formula & space group & case & method & remark & volume per atom [Å^3/atom] & measured \\
\hline
Lu2ZrO5 & Cmcm & - & HSE & - & 15.0 & - \\
corundum-type dititanium trioxide & - & - & r2SCANh & - & 10.4 & volume 10.53 Å³/atom (diffraction) \\
TlAgTe2 & I-4m2 & - & LDA & - & 26.8 & volume 29.23 Å³/atom (diffraction) \\
tetragonal SnTiO3 & P4mm & - & GGA-PBEsol & - & 12.9 & - \\
Mo2Ag2Cu & I4mm & +1.6% uniaxial strain along [001] & HISS & - & 15.3 & - \\
B2Al5As4Bi3 & R3m & at 4 gigapascals & GGA-PBEsol & - & 22.3 & - \\
ScIrZn2 & Pmmn & - & r²SCAN & - & 15.2 & - \\
rock-salt tantalum(IV) carbide & Fm-3m & under biaxial strain of +0.8% in the (110) plane & PET-OMat-S (machine-learned potential) & - & 11.3 & unstrained TaC (Fm-3m): volume 11.04 Å³/atom (diffraction) \\
Ba6ZrS8 & Fm-3m & - & optB88-vdW & - & 33.6 & - \\
MgPTe3 & R-3 & - & r2SCAN+rVV10 & - & 30.0 & - \\
InGa5Sb6 & R3 & under biaxial strain of -1% in the (0001) plane & r²SCAN & - & 29.3 & - \\
BiInS2 & C2/m & - & r2SCAN+rVV10 & - & 25.7 & - \\
SiSn & P-6m2 & -1% biaxial strain in the (0001) plane & GGA-PBEsol & - & 26.4 & - \\
HfRhPt6 & P4/mmm & - & r²SCAN & - & 15.6 & - \\
KCuPuTeS2 & P21/m & - & r2SCAN+rVV10 & - & 26.4 & - \\
CaAg6Ge2 & P-3m1 & - & r2SCAN+rVV10 & - & 18.8 & - \\
Mo6CuAl & Pm-3 & - & GGA-PBEsol & - & 14.6 & - \\
La2Zn2Al4SiGe & Amm2 & - & optB86b-vdW & - & 19.7 & - \\
Lu4ScTl5 & P4/mmm & - & PET-OMat-S (machine-learned potential) & doubtful: it relaxed to a cell whose proportions differ from the given one's by over 8% & 25.5 & - \\
ordered W0.25Mo0.75 & C2/m & - & PET-OMat-S (machine-learned potential) & - & 15.9 & - \\
LiYPtSn & F-43m & - & MS2 & - & 18.5 & - \\
Ca4Sn3Te7 & R-3m & - & r2SCAN+rVV10 & - & 32.0 & - \\
Ga5Al2 & P4/mbm & - & r²SCAN & - & 17.4 & - \\
La3Mg2Ag4 & C2/m & - & r²SCAN & - & 25.5 & - \\
Ca6Rh2N & P21/c & - & r²SCAN & - & 25.1 & - \\
Nb3Te2 & I4/mmm & - & r2SCAN+rVV10 & - & 22.6 & - \\
CuZn2GaTe4 & I-42m & +1.6% biaxial strain in the (100) plane & HSE & - & 28.7 & - \\
ordered MgTe0.5Se0.5 & P4/nmm & superlattice with 4/4 periodicity & MS-PBEl & - & 23.9 & - \\
VO(PO4) (oxovanadium(V) phosphate) & P4/n & - & r2SCAN+rVV10 & - & 10.9 & VO(PO4) (Pnma): volume 11.87 Å³/atom (diffraction) \\
TaNb3Te8 & P-3m1 & no spin & vdW-DF3-opt2 & - & 26.5 & - \\
YMnInS3 & Pnma & - & r²SCAN & - & 22.7 & - \\
CrNiP2 & Pmc21 & - & r²SCAN & - & 12.3 & - \\